triclinic PdNi$_{7}$Si$_{8}$ [P$\bar{1}$]; DFT (r2SCAN); principal component of the electric field gradient at the palladium site: 3.65 ×10²¹ V/m²; EFG asymmetry parameter η at the Pd site: 0.29; magnitude of the Pd quadrupole coupling constant: 58.2 MHz; frequency of the uppermost Pd NQR line: 17.2 MHz
tetragonal CuPt$_{3}$Co$_{2}$ [P4/mmm]; DFT (r2SCAN); principal component of the electric field gradient at the cobalt site: -5.65 ×10²¹ V/m²; EFG asymmetry parameter η at the Co site: 0.00; magnitude of the Co quadrupole coupling constant: 57.4 MHz; frequency of the uppermost Co NQR line: 12.3 MHz; principal component of the electric field gradient at the copper site: 0.04 ×10²¹ V/m²
Cu2ZnSnS4 [P-42c]; DFT (r2SCAN); principal component of the electric field gradient at the sulfur site: 10.6 ×10²¹ V/m²; EFG asymmetry parameter η at the S site: 0.33; magnitude of the S quadrupole coupling constant: 17.8 MHz; frequency of the uppermost S NQR line: 9.07 MHz
orthorhombic gadolinium [Cmme]; DFT (r2SCAN); principal component of the electric field gradient at the gadolinium site: 5.49 ×10²¹ V/m²; EFG asymmetry parameter η at the Gd site: 0.83; magnitude of the Gd quadrupole coupling constant: 169 MHz; frequency of the uppermost Gd NQR line: 93.5 MHz [experiment: Gd (P63/mmc): quadrupole coupling = 108 MHz (for Gd, for ¹⁵⁵Gd, at 4.2 K, by Mössbauer spectroscopy, on a polycrystal)]
orthorhombic Cu$_{2}$BaSe$_{2}$ [Fddd]; DFT (r2SCAN); principal component of the electric field gradient at the barium site: 4.99 ×10²¹ V/m²; EFG asymmetry parameter η at the Ba site: 0.42; magnitude of the Ba quadrupole coupling constant: 28.5 MHz; frequency of the uppermost Ba NQR line: 14.7 MHz; principal component of the electric field gradient at the copper site: 2.03 ×10²¹ V/m²; EFG asymmetry parameter η at the Cu site: 0.10
Y2CuGa [P21/m]; DFT (r2SCAN); principal component of the electric field gradient at the copper site: 6.50 ×10²¹ V/m²; EFG asymmetry parameter η at the Cu site: 0.03; magnitude of the Cu quadrupole coupling constant: 34.6 MHz; frequency of the uppermost Cu NQR line: 17.3 MHz; principal component of the electric field gradient at the gallium site: 2.93 ×10²¹ V/m²; EFG asymmetry parameter η at the Ga site: 0.82
orthorhombic ZnNi$_{2}$Ca$_{2}$ [Immm]; DFT (r2SCAN); principal component of the electric field gradient at the calcium site: -2.39 ×10²¹ V/m²; EFG asymmetry parameter η at the Ca site: 0.98; magnitude of the Ca quadrupole coupling constant: 2.36 MHz; frequency of the uppermost Ca NQR line: 0.454 MHz; principal component of the electric field gradient at the nickel site: -4.18 ×10²¹ V/m²; EFG asymmetry parameter η at the Ni site: 0.66
Ni6RhPt5 [Immm]; DFT (r2SCAN); principal component of the electric field gradient at the rhodium site: 2.37 ×10²¹ V/m²; EFG asymmetry parameter η at the Rh site: 0.29
monoclinic InCuSrSe$_{3}$ [P2$_{1}$/m]; r²SCAN+rVV10; principal component of the electric field gradient at the strontium site: 1.78 ×10²¹ V/m²; EFG asymmetry parameter η at the Sr site: 0.38; magnitude of the Sr quadrupole coupling constant: 13.1 MHz; frequency of the uppermost Sr NQR line: 2.16 MHz; principal component of the electric field gradient at the copper site: 1.27 ×10²¹ V/m²; EFG asymmetry parameter η at the Cu site: 0.94
Ca2Ag3Al [P63/mmc]; DFT (r2SCAN); principal component of the electric field gradient at the calcium site: 0.42 ×10²¹ V/m²; EFG asymmetry parameter η at the Ca site: 0.00; magnitude of the Ca quadrupole coupling constant: 0.416 MHz; frequency of the uppermost Ca NQR line: 0.089 MHz; principal component of the electric field gradient at the silver site: -5.01 ×10²¹ V/m²; EFG asymmetry parameter η at the Ag site: 0.74
tetragonal ZnIrRhNb [I$\bar{4}$m2]; DFT (r2SCAN); principal component of the electric field gradient at the niobium site: -1.17 ×10²¹ V/m²; EFG asymmetry parameter η at the Nb site: 0.00; magnitude of the Nb quadrupole coupling constant: 9.07 MHz; frequency of the uppermost Nb NQR line: 1.51 MHz; principal component of the electric field gradient at the rhodium site: 3.06 ×10²¹ V/m²; EFG asymmetry parameter η at the Rh site: 0.00
orthorhombic GaAuTi [Immm]; DFT (r2SCAN); principal component of the electric field gradient at the titanium site: -4.68 ×10²¹ V/m²; EFG asymmetry parameter η at the Ti site: 0.12; magnitude of the Ti quadrupole coupling constant: 27.9 MHz; frequency of the uppermost Ti NQR line: 5.98 MHz; principal component of the electric field gradient at the gallium site: 8.60 ×10²¹ V/m²; EFG asymmetry parameter η at the Ga site: 0.42